DFT results

| Compound | Symmetry | Case | Functional | Result | experiment |
|---|---|---|---|---|---|
| MgP2 | Pna2_1, #33 | Al on the P site | r²SCAN, against HSE06's band edges | defect donor level below the conduction band edge 1.49 eV; acceptor level above the VBM 1.53 eV; depth of the deepest CTL from the closest band edge 0.56 eV; defect emission peak energy 1.16 eV; classical capture barrier 1.05 eV | - |
| K2Sb2SSe3 | P1, #1 | - | DFT (LDA) | theoretical band gap 1.24 eV | - |
| diamond (C) | - | H interstitial | hybrid DFT (HSE06) | magnetic moment (q = +1) 0 μ_B; magnetic moment (q = 0) 1 μ_B; magnetic moment (q = -1) 0 μ_B | - |
| KLuFeCl6 | P312, #149 | - | SevenNet-l3i5 (machine-learned potential) | GH 6.16 GPa; VRH Young's modulus 16.69 GPa; C11 35.67 GPa; C12 20.83 GPa; C13 12.20 GPa; C33 20.82 GPa | - |
| CaAg2O4 | I4_1/a, #88 | - | evGW0 from r²SCAN | evGW0 direct band gap 2.72 eV | - |
| Ti2CuSn | P4/mmm, #123 | - | DFT (r2SCAN) | 3d orbital population per Ti atom (occupied states) 3.0; DOS-weighted average of E − EF over occupied Ti 3d states -1.85 eV; 3d orbital population per Cu atom (occupied states) 9.7; DOS-weighted average of E − EF over occupied Cu 3d states -3.31 eV; 5s orbital population per Sn atom (occupied states) 1.4; DOS-weighted average of E − EF over occupied Sn 5s states -8.44 eV | - |
| Al4S4TeSe | Imm2, #44 | - | HSE06+BSE | binding energy Eb of the lowest-energy direct exciton 0.517 eV; refractive index at 589 nm including excitonic effects 2.458 | - |
| Cs2ZnSn | Cmcm, #63 | - | DFT (r2SCAN) | E_form -0.26 eV per atom | - |
| MgPd2Au6 | P42/mnm | - | DFT (r2SCAN) | Pd quadrupolar coupling constant CQ (absolute value) 51.9 MHz; highest-frequency Pd NQR line 15.5 MHz | - |
| Tl2Au2P2Se6 | C2/m | electrons | HSE06 + spin-orbit coupling | (S²σ/τ)_max at T = 300 K 8.8 ×10¹⁰ W/(m K² s); (S²σ/τ)_max at T = 600 K 23 ×10¹⁰ W/(m K² s); (S²σ/τ)_max at T = 900 K 36 ×10¹⁰ W/(m K² s) | - |
| Sn2B2O5 | P1, #1 | valence-band holes | HSE06 + spin-orbit coupling | thermoelectric power (TEP) at 900 K with doping of 1e+18 per cubic centimetre 758 uV/K; thermoelectric power (TEP) at 900 K with doping of 1e+19 per cubic centimetre 560 uV/K; thermoelectric power (TEP) at 900 K with doping of 1e+20 per cubic centimetre 361 uV/K; thermoelectric power (TEP) at 900 K with doping of 1e+21 per cubic centimetre 154 uV/K | - |
| Pb3SnO6 | R-3 | - | v2-sregTM | harmonic average of the effective mass of holes over crystal directions 1.601 m₀ | - |
| AlSbO4 | P2/c, #13 | - | DD-RSH-CAM+SOC | theoretical Eg^dir 5.915 eV | - |
| Sr4PbS5 (110) | I4/m, #87 | film thickness 6.7 Å | DFT (r2SCAN) | surface electron affinity 1.48 eV | - |
| ZrN deposited on Ga2AsP(110) | - | - | DFT (r2SCAN) | energy per unit interface area 1.70 J/m² | - |
| TlIn16Se7S16 | Pmm2, #25 | without spin polarization | HSEsol | theoretical band gap 1.01 eV | - |
| La2In | Pnma | - | DFT (r2SCAN) | mean atoms-in-molecules (AIM) charge on La 0.91 e; mean atoms-in-molecules (AIM) charge on In -1.81 e | - |
| Mg4Nb2O9(0001) [P-3c1] with a Ru4Si3(010) [Pnma] overlayer | - | - | r²SCAN+rVV10 | smallest cross-interface atomic separation 2.24 Å; dipole potential step across the interface 1.20 eV | - |
| La8Mg2P3S6 | R-3m, #166 | - | DFT (PBEsol) | G 45 GPa; modulus of elasticity in tension 114 GPa | - |
| Cs2TiP4O13 | P-1, #2 | - | DFT (r2SCAN) | average electron effective mass 10.00 m₀ | - |
| Nb5CrRu4 | P4/mmm, #123 | - | DFT (r2SCAN) | unscreened Drude plasma energy 4.25 eV; lowest principal unscreened plasma frequency 2.97 eV; lowest-energy plasmon 11.05 eV; αs (opaque sample) 38 %; VLT (10 nm film) 13 %; bandwidth of hyperbolic dispersion 0.00 eV | - |
| Hf3MoFe8 | R3m, #160 | - | DFT (r2SCAN) | Vzz(Mo) -0.21 ×10²¹ V/m²; Mo quadrupolar asymmetry parameter ηQ 0.00; Mo quadrupolar coupling constant CQ (absolute value) 0.110 MHz; highest-frequency Mo NQR line 0.033 MHz | - |
| Heusler ScAg2In | - | - | DFT (r2SCAN) | volume 19.1 Å³/atom | volume = 18.97 Å³/atom (diffraction) |
| Rb4H2BrCl | P2/m, #10 | - | r²SCAN+rVV10 | NN Rb–H separation 3.03 Å; NN Rb–Cl separation 3.27 Å; NN Rb–Br separation 3.33 Å | - |